First-principles data

r2SCAN with HSE06 band edges predicts that Ni on Ti's site in tetragonal BaTiO3 (space group P4mm) (in the growth that favours it most) (remark: further charges may be stable; By its imaginary polar vibration the perfect crystal would distort at 0 K, and these numbers are for the undistorted form) has a formation energy (charge 0, Fermi level at VBM) of 1.46 eV, a formation energy (charge -1, Fermi level at VBM) of 2.45 eV and a formation energy (charge -2, Fermi level at VBM) of 3.40 eV. DFT (r2SCAN) predicts that Mg3PtZn (space group Pmmn) has a maximum ρλ over the transport axes of 12.3 ×10⁻¹⁶ Ω m². PET-OMat-S (machine-learned potential) predicts that CdHg₃ZnTe₅ (space group R3m) has a formation energy per atom of -0.3 eV/atom. DFT (r2SCAN) gives CrThN₂ (space group Pmmn) a max. atomic moment of 2.44 μB, a spontaneous magnetization of 0.00 T, a Fermi-level spin polarization magnitude of 0.00 % and an E(lowest non-FM order) − E(FM) of -370 meV per magnetic atom. r2SCAN+rVV10 predicts that P42/mnm CrO2(110) on P-3m1 Ti2O(10-10), fit 3 has a work of interfacial separation of 6.23 J m⁻², a shortest interatomic distance across the interface of 1.89 Å and a work function difference (film minus the substrate) of 2.41 eV. TASK gives nickel on the gallium site (Ni_Ga) (6-fold site) in beta-Ga₂O₃ (space group C2/m) (25% Ni) a net spin magnetisation per cell of 1.001 μB and a maximum atom-resolved spin moment of 0.909 μB. r2SCAN+D3(BJ)-ATM gives InSbS₃ (space group Cmc2₁) (+1.2% uniaxial strain along [010]) a V/N of 24 Å³/atom. hybrid DFT (HSE06) predicts that Fe₃GaN (space group Cmcm) has a DOS near EF (about ±0.2 eV) of 0.225 states/eV per atom, a spin polarisation in the vicinity of the Fermi level of -19.57 % and a maximum atom-resolved spin moment of 3.241 μB. hybrid DFT (HSE06) predicts that FeAu₂In (space group Pmmm) has a V/N of 18 Å³/atom. DFT (r2SCAN) gives Sc₅Pd₄Pt (space group P4/mmm) a formation energy per atom of -1.0 eV/atom. DFT (r2SCAN) gives PdSeO₃ (space group Pnma) (at 300 K) a median mean free path of heat-carrying phonons of 36 nm, a median phonon group velocity (heat-carrying modes) of 2.4 km/s and a median heat-carrier lifetime of 14 ps. DFT (r2SCAN) predicts that SrPt₂Ge₂ (space group I4/mmm) has a NN Pt–Ge separation of 2.51 Å, a NN Sr–Ge separation of 3.35 Å and a NN Sr–Pt separation of 3.37 Å. DFT (r2SCAN) predicts that H as an interstitial at the interface of TiN(001) on InP(001) (1.43×10¹⁴ per cm²) (remark: the Fermi level reaches a band edge; an idealized interface; this method failed its lab check on Si and Ge) has an electron SBH of 0.38 eV and a hole barrier height of 0.65 eV. DFT (r2SCAN) gives U₄RuPt (space group P1) a mean Bader charge on uranium atoms of 0.64 e, a mean Bader charge on ruthenium atoms of -1.04 e and a mean Bader charge on platinum atoms of -1.52 e. In the lab, V4O9 (Pnma) shows a volume of 11.76 Å³/atom (diffraction). r2SCAN+U gives V4O9 (space group Pnma) a V/N of 12 Å³/atom. DFT (r2SCAN) gives Tb₂O₂Te (space group I4/mmm) a shear modulus G of 43.6 GPa, a Young's modulus E of 112 GPa, a Poisson's ratio of 0.29, a crystallographic density Dx of 8.20 g/cc, a bulk modulus (K) of 85.9 GPa and a universal anisotropy index (5G_V/GR + KV/KR − 6) of 1.5. r2SCAN + spin-orbit coupling predicts that RbMnSbCl₆ (space group P312) has a magnetic anisotropy energy density of 0.0052 MJ/m³ and an anisotropy energy E_ani of 0.0091 meV per magnetic atom. DFT (r2SCAN) gives UCoGa₅ (space group P4/mmm) (+3% uniaxial strain along [001], other dimensions held) a mean distance to the closest neighbouring atom of 2.614 Å, a minimum first-shell coordination distance d_min of Co of 2.472 Å and a distance from cobalt to the furthest atom in its first coordination sphere of 2.472 Å. hybrid DFT (HSE06) gives ZnSiAs₂(101) (I4̄2d) on CuGaSe₂(101) (I4̄2d), coincidence cell 2 (remark: this method missed its lab check) a valence-band edge of the film above that of the substrate of 0.57 eV and a conduction-band edge of the film above that of the substrate of 0.89 eV. r2SCAN + spin-orbit coupling predicts that KLi₃O₂ (space group P2₁/c) has an energy separation of the spin-split valence bands of 0.00 meV, a k-linear spin-splitting coefficient of the valence band of 0.00 eV Å, a conduction-band spin splitting of 0.00 meV and a CB spin-splitting coefficient α of 0.00 eV Å. DFT (PBEsol) predicts that HfTiAu2 (space group P4mm) has a lowest optical-branch frequency at the BZ center (negative for an imaginary mode) of 100.1 1/cm. r2SCAN+rVV10 with HSE06 band edges predicts that Ni₂Si(001) (Pnma)/AlSb(110) (F4̄3m) (remark: this method failed a lab check: a barrier's change between two metals on one substrate) has a Schottky barrier height for electrons of 0.865 eV and a Schottky barrier height for holes of 0.689 eV. DFT (r2SCAN) gives CsKH₂S₂ (space group Pm) a minimum first-shell coordination distance d_min of S of 1.344 Å and a distance from sulfur to the furthest atom in its first coordination sphere of 1.345 Å. r2SCAN+rVV10 gives Rb₈At₃Br₄ (space group C2/m) a mean Bader charge on rubidium atoms of 0.80 e, a mean Bader charge on astatine atoms of -0.81 e and a mean Bader charge on bromine atoms of -0.87 e.